Calculated properties

monoclinic C5CrMo2NNb3 in Cm / DFT (PBEsol) (remark: not the ground state) / theoretical density 7.859 g/cc / mean nearest-neighbor separation 2.151 Å / a-axis length 12.32 Å / cell length b 2.943 Å / unit-cell parameter c 7.577 Å / β (conventional cell) 113.4 deg
Cu3Au-type Ir3Pa, (111) slab / RPA, on RPBE's structures / CO adsorption energy (RPA) -1.69 eV
hexagonal Ni9Sc5Si7 in P-6 / DFT (r2SCAN) / DOS at the Fermi level 0.32 per eV per atom
triclinic C21H15BrN2S in P-1 / r2SCAN+rVV10 / per-atom electron population of the occupied S(3p) states 3.8 / centroid of the occupied S 3p PDOS (E_VBM = 0) -4.44 eV / per-atom electron population of the occupied Br(4p) states 4.9 / centroid of the occupied Br 4p PDOS (E_VBM = 0) -3.75 eV
orthorhombic BF4In in Pnma / DFT (r2SCAN) / ΔHf -2.73 eV atom⁻¹
LiBa4Ta3O12 in P63mc / DFT (PBEsol) / a-axis length 5.762 Å / unit-cell parameter c 19.029 Å; vs experimental value: a = 5.802, c = 19.085 Å (diffraction)
orthorhombic LiO3Ta in Cmcm / HSE06@PBE / computed minimum vertical band gap 5.666 eV; vs experimental value: LiO3Ta (R3c): smallest direct gap = 4.9 eV (298 K)
orthorhombic CoF3 in C222 / r2SCAN+U / Néel temperature 597 K / mean-field transition temperature TMF 845 K / asymptotic Curie temperature -906 K / magnon bandwidth 111 meV / maximum magnon velocity v_max 37 km s⁻¹; vs experimental value: CoF3 (perovskite): Néel temperature = 460 K
tetragonal AlO6TaTi in P4_2nm, (100) slab, film thickness 4.6 Å / PBEsol+DMFT / computed bandgap energy 4.45 eV
monoclinic AlBa2Pd2 in C2/c / DFT (r2SCAN) / imaginary part of the interband dielectric function at 3 eV 6.9 / imaginary part of the interband dielectric function at 5 eV 4.5
SrPd3 in R-3m / DFT (r2SCAN) / DOS at the Fermi level 0.82 per eV per atom
trigonal Ca2MgZn6 in P-3m1 / DFT (r2SCAN) / hyperbolic bandwidth 0.00 eV / mean imaginary part of the interband dielectric function from 800 to 2500 nm 66
MgSn(PO4)2 in C2/m, holes / r2SCAN+SOC / maximum PF/τ at 300 K 14 ×10¹⁰ W/(m K² s) / maximum PF/τ at 600 K 24 ×10¹⁰ W/(m K² s) / maximum PF/τ at 900 K 28 ×10¹⁰ W/(m K² s)
orthorhombic MoNb2Ru in Pmmm / DFT (PBEsol) / DOS within ~0.2 eV of EF 0.754 states/eV per atom / Fermi-surface average of vF 4.136 10⁵ m/s / Hill shear modulus 94.53 GPa / VRH Young's modulus 251.2 GPa / Voigt-Reuss-Hill Poisson ratio ν_VRH 0.328 / polycrystalline longitudinal sound velocity 6.066 km s⁻¹
AgZn2GaO4 in I-42m, Li on Zn's site / hybrid DFT (HSE06) (remark: further charges may be stable) / (0/−) charge transition level above the VBM 0.70 eV / (0/−) charge transition level below the CBM 0.95 eV
NiFe2Ti3(PO4)6 in P1 / r2SCAN+U / energy above the ground-state hull 18 meV/atom / theoretical density 3.36 g/cc